Simulation summary

NiPtO2 in R-3m, double counting: fixed, kelvin: 600 | PBEsol+DMFT at 600 K with a fixed double counting, paramagnetic | energy gap from paramagnetic DMFT: 0.0 eV | largest dynamically screened local magnetic moment along a single axis in the paramagnetic phase (DMFT): 1.4 μB | largest equal-time local moment ⟨m_z²⟩^(1/2) from dynamical mean-field theory (DMFT): 1.68 μB
insizwaite (PtBi2) | r2SCAN | cell volume per atom: 25.9 A^3/atom [observed: volume 25.09 Å³/atom (diffraction)]
EuCl5 in Cmmm | r2SCAN+rVV10 | magnetic moment per atom: 1.00 Bohr magnetons per atom
TaMo3N4 in P-6m2 | r2SCAN | E_f: -0.70 eV per atom